Calculated properties

Cs4UO5 (I4, tetragonal)
functional: r2SCAN+rVV10
K0: 29 GPa

NbMo (Pm-3m, cubic)
functional: PBEsol
K0: 234 GPa

AuGaO2 (P63/mmc)
functional: PBEsol
K0: 175 GPa

Na2NiP (P4/nmm, tetragonal)
functional: r²SCAN
K0: 18 GPa

Ti5Nb4Ga (R-3m, rhombohedral)
functional: PBE
K0: 133 GPa

CaPtSi (P2_13, cubic)
functional: r²SCAN
K0: 92 GPa

CaNi2B6 (Immm), no spin
functional: PBE
K0: 195 GPa

HfTiC (R3m)
functional: PBEsol
K0: 143 GPa

A-site-ordered BaLaMn2O6
functional: r²SCAN
K0: 183 GPa

TiNbH4 (P4/mmm, tetragonal)
functional: PBE
K0: 159 GPa

InGa2AlP4 (P-4m2, tetragonal)
functional: PET-OMAD-S (machine-learned potential)
K0: 75 GPa

elpasolite K2NaScF6 (Fm-3m)
functional: CHGNet 0.3.0 (machine-learned potential)
K0: 37 GPa

zinc-blende GaAs (F-43m), at 2 GPa
functional: PET-OMAD-S (machine-learned potential)
K0: 73 GPa
measured: GaAs (F-43m) at ambient pressure: bulk modulus 75.2 GPa (300 K)

rock-salt BaS (Fm-3m, cubic), external pressure of 1.5 GPa
functional: PBEsol
K0: 53 GPa
measured: BaS (Fm-3m) at ambient pressure: bulk modulus 55.6 GPa

cubic GaSb
functional: PBEsol
K0: 50 GPa
measured: bulk modulus 56.4 GPa (at 298 K, from ultrasonic wave velocities)

BaSr2Al3Ge3H3 (R3, rhombohedral)
functional: PBEsol
K0: 52 GPa